DFT results

formula, symmetry, functional, bulk modulus [GPa], lab value
Sr-Mg-Pt-Ga compound SrMg2PtGa, "I4mm, #107", PBEsol, 54, -
CuGeO3, "Pnma, #62", r2SCAN+U+rVV10, 116, CuGeO3 (Pmma): bulk modulus 40 GPa (energy-dispersive synchrotron X-ray diffraction)
sodium vanadium oxide NaV4O9, "Pc, #7", r2SCAN+U, 53, -
Sc2GeSe2, P4/nmm, r2SCAN, 71, -
Lu-Rh-Sn compound LuRhSn, "P-62m, #189", r2SCAN, 123, -
Li6NI3, "P-3m1, #164", MACE-MPA-0 (machine-learned potential), 27, -
Mg-Rh-Ga compound Mg4Rh5Ga, "P4/mmm, #123", r2SCAN, 141, -
La-Cu-In compound La2Cu2In, "P4/mbm, #127", r2SCAN, 62, -